First-principles data

r2SCAN+rVV10 predicts that Pnma LaAsTe(100)/Fm-3m CaS(100), lattice match 2 has a work of separation W_sep of 0.643 J/m2, a shortest interatomic distance across the interface of 2.79 Å and an interfacial dipole of -0.332 eV.

r2SCAN+rVV10 gives the 2D heterostructure GeS/PtSTe a binding energy per unit area of 18.52 meV/Å², an interlayer distance of 3.409 Å and an interfacial dipole of 0.09 eV.

r²SCAN gives CaPd6Bi (P4/mmm) a total magnetic moment per atom of 0.00 Bohr magnetons per atom.

r²SCAN predicts that C1 Os3 Zr5 (P4/mmm) has a G of 96 GPa and a Young's modulus of elasticity of 249 GPa.

r²SCAN gives La3ZrZn4 (P4/mmm) an average spin moment ms per Zr site including the moments it induces of 0.61 μB.

G0W0@HSE06 with spin-orbit coupling gives Pb2Bi2Te2Se3 (P-3m1) (start: HSE06) a G0W0 class margin of 0.24 eV and an E_inv (G0W0, negative for inverted bands) of -0.24 eV.

r2SCAN+rVV10 predicts that a-Zn–Ge–In–O (30.2 at.% Zn, 8.4 at.% Ge, 5.8 at.% In and 55.7 at.% O) (remark: a learned potential made the glass) has a mass per unit volume of 5.529 g/cm^3, a Young's modulus of elasticity of 89.604 GPa, a mean number of nearest neighbours around a cation of 4.393, an average nearest-neighbor bond length of 1.975 Å and a formation energy relative to the pure elements of -1.637 eV per atom.

r2SCAN+rVV10 predicts that In2SnSe4 (P-42m) has an energy above hull (E_hull) of 133 meV atom⁻¹, a cohesive energy of 3.28 eV per atom, a crystal density of 4.86 g/cm^3 and a formation enthalpy with spin-orbit coupling of -0.482 eV per atom.

PBEsol predicts that MnFe2PdCo2 (P4mm) (remark: doubtful: it relaxed to a cell whose proportions differ from the given one's by over 8%) has a formation energy per atom of 0.01 eV per atom.

r2SCAN+U gives Cs2 F6 Mn1 Na1 (C2/m) a spontaneous magnetization of 0.27 T.

r²SCAN gives P2 Sc1 Ta1 (R3m) an intraband plasma frequency of 0.58 eV, a root mean square (RMS) electron velocity on the Fermi surface of 2.75 ×10⁵ m/s, a ρλ of 537 ×10⁻¹⁶ Ω m², a min. plasma freq. of 0.29 eV, an ωp,max of 0.68 eV and a figure of merit ρλ along the optimal transport axis of 408 ×10⁻¹⁶ Ω m².

r2SCAN+DMFT at 600 K with a fixed double counting predicts that Cu3Co3Se8 (R-3m) has a magnetic-ion contribution to the states at the poorer edge of the DMFT gap (0 if there is no gap or a wide band sets it) of 0.00 %.

r2SCAN+SOC predicts that p-type transport in Ge1 Ni1 Pt2 (Fmmm) (remark: The undoped crystal's own electrons and holes change the coefficient by 10 μV/K or more up to 10²¹ per cm³ at 300 K, up to 10²¹ at 600 K and up to 10²¹ at 900 K, and the second set's often at heavier doping and lower temperature too. Those values, of which some even have their sign reversed, hang on the overlap, and on giving electrons and holes the same relaxation time. HSE06 gives these bands no gap) has a thermoelectric power (TEP) at 600 K with doping of 1e+18 per cubic centimetre of 19 μV K⁻¹, a thermoelectric power (TEP) at 600 K with doping of 1e+19 per cubic centimetre of 20 μV K⁻¹, a thermoelectric power (TEP) at 600 K with doping of 1e+20 per cubic centimetre of 24 μV K⁻¹ and a thermoelectric power (TEP) at 600 K with doping of 1e+21 per cubic centimetre of 50 μV K⁻¹.

r²SCAN predicts that Ca1 Ga7 Zn5 (Imm2) has a spectral width of the indefinite-permittivity range of 0.00 eV and a mean imaginary part of the interband dielectric function from 800 to 2500 nm of 107.

HSE06+SOC predicts that conduction electrons in Be1 Cd1 Se2 (Pna21) has a thermoelectric power (TEP) at room temperature with doping of 1e+18 per cubic centimetre of -282 μV K⁻¹, a thermoelectric power (TEP) at room temperature with doping of 1e+19 per cubic centimetre of -113 μV K⁻¹ and a thermoelectric power (TEP) at room temperature with doping of 1e+20 per cubic centimetre of -30 μV K⁻¹.

r²SCAN gives Rh2 Te1 (Pnma) an ε″ (interband, 0.5 eV) of 34, an ε″ (interband, 0.75 eV) of 33, an ε″ (interband, 1 eV) of 34, an ε″ (interband, 1.25 eV) of 33, an ε″ (interband, 1.5 eV) of 26 and an ε″ (interband, 2 eV) of 21.

r2SCAN with HSE06 band edges predicts that a carbon vacancy in hexagonal Al4SiC4 (on the 2b lattice site, (x, y, z) = (1/3, 2/3, 0.98)) (remark: further charges may be stable) has an emission linewidth at room temperature for hole capture by the +1 charge state of 0.43 eV.

HSE06 predicts that the chlorine–hydrogen complex (Cl_S–H_i) in 2H-MoS2 (P63/mmc) has a total magnetisation (charge state +2) of 0 μB, a total magnetisation (charge state 0) of 0 μB and a total magnetisation (charge state -1) of 1 μB.

r²SCAN gives Co1 Hf1 Mn1 Rh1 (F-43m) (+0.5% [001] uniaxial strain) a near-Fermi-level density of states (DOS, window half-width ≈ 0.2 eV) of 0.315 states/eV per atom, a mean carrier speed at the Fermi energy of 4.756 10⁵ m/s, a spin polarisation in the vicinity of the Fermi level of 67.34 %, a largest atomic spin magnetic moment of 3.849 μB, a strain energy per atom of 0.111 meV atom⁻¹ and a uniaxial normal stress (compression negative) of 0.526 GPa.

r²SCAN gives FePt2Ag (R-3m) an ε″ (interband, 0.5 eV) of 58, an ε″ (interband, 0.75 eV) of 36, an ε″ (interband, 1 eV) of 29, an ε″ (interband, 1.25 eV) of 22, an ε″ (interband, 1.5 eV) of 21 and an ε″ (interband, 2 eV) of 16.

r²SCAN predicts that NaWO2(PO4) (P21/c) has a calculated minimum direct band gap of 3.96 eV and a calculated energy gap including spin-orbit interaction of 3.86 eV.

r²SCAN gives Mn2VSn (Fm-3m) a Mn magnetic moment of 3.71 μB and a V magnetic moment of -2.18 μB.

Experiment gives C14H10Cl4FeO2S7 (P-1) a volume of 14.71 Å³/atom (296 K, diffraction). vdW-DF-cx gives C14H10Cl4FeO2S7 (P-1) a mean atomic volume of 14.2 Å³ per atom.

r²SCAN predicts that CdZn(CO3)2 (R-3) has a compression modulus of 120 GPa.